Crystal & Space group & System & Functional & Cell volume per atom [Å³ per atom] & experimental value \\
\hline
triclinic Rb$_2$ZnP$_2$Se$_6$ & No. 2 & - & r2SCAN+rVV10 & 28.5 & - \\
LuMnF5 & C2/c & - & r2SCAN+U & 15.6 & - \\
MgZnHg2S4 & I-42m & - & DFT-PBEsol & 23.0 & - \\
monoclinic ordered CuAl$_{0.5}$Ga$_{0.5}$Te$_2$ & No. 7 & - & DFT-r2SCAN & 27.4 & - \\
GdScSn & I4/mmm & - & PET-OMat-S (machine-learned potential) & 27.4 & - \\
BaSr3Ni4Si4 & I4mm & +2.25% biaxial strain in the (100) plane & optPBE-vdW & 25.1 & - \\
orthorhombic LaGa$_4$Al$_2$ & No. 71 & - & DFT-r2SCAN & 20.3 & - \\
TiPdGeSi & Pmn21 & - & HSE12 & 15.9 & - \\
HfGeCl6 & P-31c & - & r2SCAN+rVV10 & 26.7 & - \\
tetragonal Ti$_3$Cu$_2$Zn & No. 123 & - & DFT-r2SCAN & 14.7 & - \\
tetragonal Pd$_7$InS$_2$ & No. 139 & - & DFT-r2SCAN & 15.9 & - \\
tetragonal HfGeS & No. 129 & - & r2SCAN+SOC & 17.3 & volume 17.25 Å³/atom (diffraction) \\
hexagonal Lu$_2$TeSeH$_2$ & No. 187 & (1,1) superlattice & DFT-r2SCAN & 16.9 & - \\
K2HfTeO6 & Fm-3m & - & r2SCAN-L & 12.9 & - \\
triclinic Mg$_3$MoN$_4$ & No. 1 & - & DFT-r2SCAN & 10.2 & - \\
cubic TiIr$_2$Al & No. 225 & - & DFT (LDA) & 13.9 & - \\